Computed values

Calculations on AlCo₃Ga₂ in P4/mmm, tetragonal with r²SCAN yield a formation energy of -0.3 eV atom⁻¹.
Calculations on O₆Pd₃PtRb₂ in R3̄m, rhombohedral with HSE yield a computed band gap E_g of 2.7 eV.
With r2SCAN, from the Fermi surface, we obtain for LaZn₂ in Imma, orthorhombic a mean plasma frequency of 3.59 eV.
With GGA-PBE, we obtain for CdSSe₂Zn₂ in I4̄m2, tetragonal a bulk modulus K of 56 GPa.
Calculations on cubic nickel diarsenide with GGA-PBEsol yield a bulk modulus K of 134 GPa.
With r²SCAN, we obtain for Ru2NbO6 in P42/mnm an atomic volume of 11 A^3/atom.
With PET-OMat-S+D3(BJ) (machine-learned potential), we obtain for an ultrathin sheet of palladium thiophosphate in P3̄m1, trigonal (1L nanosheet) a cleavage energy E_cl of 0.5 J m⁻².
With r²SCAN, we obtain for As₂BLi₃Se₈ in P1, triclinic a net spin moment of 0.0 μ_B/atom.
Calculations on CaIr₂Si₂ in I4/mmm, tetragonal (wavelength: 532, thickness: 10) with GGA-PBEsol yield a lowest principal plasma energy of 4.15 eV, a reflectance at 532 nm of 48 %, a −ε_1/ε_2 at 532 nm of 0.06, a CIE 1976 lightness (L*) of 74, an a* value of -4 and a CIELAB b* of 12.
Calculations on Ba2C6As in R-3m with r2SCAN+rVV10 yield an atomic volume of 17 A^3/atom.
With HSE, we obtain for Be₂F₆LiRb in P1, triclinic a computed smallest direct band-gap energy E_g,dir of 10.12 eV.
With GGA-PBEsol, we obtain for Cs₃F₆Tl in R3̄c, rhombohedral an atomic volume of 24 A^3/atom. In the lab, Cs3F6Tl (I4/mmm) shows a volume of 22.22 Å³/atom (diffraction).
Calculations on HgZn2SSe2 in I-4m2 with GGA-PBEsol yield a c13 of 54.84 GPa, a c33 of 84.51 GPa, a c44 of 31.88 GPa, a Poisson's ratio (Hill) of 0.337, an isotropic aggregate V_P of 3.918 km s⁻¹ and an aggregate shear-wave velocity V_S of 1.942 km s⁻¹.
Calculations on FeGd₂Os₃ in R3̄m, rhombohedral with r²SCAN yield an atomic volume of 18 A^3/atom.
Calculations on NbMo3 in P4/mmm with r²SCAN yield a D(E) averaged from about 0.2 eV below to about 0.2 eV above E_F of 0.487 states/eV per atom, a mean Fermi velocity ⟨v_F⟩ of 7.446 10⁵ m/s, an arithmetic mean of the Voigt and Reuss shear moduli of 107.8 GPa, a Hill-averaged Young's modulus of 282.4 GPa, a c11 of 382.4 GPa and a c12 of 218.0 GPa.
Calculations on PdTe₃Tl₂ in P3̄m1, trigonal with GGA-PBEsol yield a net spin moment of 0.0 μ_B/atom.
With r2SCAN+rVV10, we obtain for KNi2Ge2 in I4/mmm (no spin) a formation energy of -0.2 eV atom⁻¹.
With r²SCAN, we obtain for AlBBe in F4̄3m, cubic an atomic volume of 10 A^3/atom.
Calculations on Cs₂I₄Pd in Immm, orthorhombic with r2SCAN+rVV10 yield a density ρ of 3.92 g/cm^3, an energy relative to the most stable decomposition products of 128 meV atom⁻¹ and a cohesive energy (E_coh) of 2.71 eV atom⁻¹.
Calculations on K2CuSbCl6 in Fm-3m with r2SCAN+rVV10 yield an electron band mass of 0.38 m0.
Calculations on potassium iodate in P2₁2₁2₁, orthorhombic with HSE yield a computed smallest direct band-gap energy E_g,dir of 4.31 eV. When KIO3 (P1) is measured, the optical gap is 4.02 eV (single crystal, 298 K, optical absorption edge).
Calculations on HfO₆Pt₂ in P3̄1m, trigonal with r2SCAN+rVV10 yield an atomic volume of 11 A^3/atom.
Calculations on Na2BaCu3P3 in P-6m2 with r2SCAN+rVV10 yield a density ρ of 4.39 g/cm^3, an energy relative to the most stable decomposition products of 73 meV atom⁻¹, a cohesive energy (E_coh) of 3.56 eV atom⁻¹ and an electronic DOS g(E_F) of 0.44 per eV per atom.
Calculations on Yb2NiSi in Amm2 with r²SCAN yield a formation energy of -0.5 eV atom⁻¹.
With r2SCAN+rVV10, we obtain for AsNb₂Rb₃Se₁₁ in Cc, monoclinic an atomic volume of 29 A^3/atom. In the lab, AsNb2Rb3Se11 (Cc) shows a volume of 29.12 Å³/atom (diffraction).
With LDA, we obtain for Au₄CsKNa₂ in Pmmm, orthorhombic (1/1 SL) a formation energy of -0.2 eV atom⁻¹.
With the Bethe-Salpeter equation (on r2SCAN's bands), we obtain for GeLi₃O₅Sc in P1, triclinic (gap: G0W0) a lowest singlet exciton binding energy from the Bethe–Salpeter equation of 1.339 eV, an energy difference ΔE between the first non-dark singlet state and the lowest singlet state of 0.000 meV and an exciton singlet–triplet splitting of 220.2 meV.
Calculations on a neutral Te vacancy (site 5 of 9) in a sheet of Bi5SbTe9 (30-atom cell) with HSE06@PBE yield an E_vac − E_VBM of 5.2 eV.
Calculations on CuAu-ordered AsGa₂P (+1.5% isotropic strain within the (001) plane) with GGA-PBEsol yield an atomic volume of 22 A^3/atom.
Calculations on CrRuF8 in P-1 with r2SCAN+U yield a maximum local moment m_max of 1.73 Bohr magnetons, a μ_0M_s of 0.00 T and an energy of the lowest non-ferromagnetic order relative to the ferromagnetic state of -20 meV per magnetic atom.
Calculations on C₃ClSe in Pma2, orthorhombic with HSE yield a computed band gap E_g of 2.5 eV.
With LDA, we obtain for rock-salt CaS in Fm-3m (at 2 GPa) a computed min. direct gap of 2.937 eV. Experiment gives CaS (NaCl type, Fm-3m) at ambient pressure a smallest direct gap of 5.34 eV (single crystal, 2 K, direct gap at X point).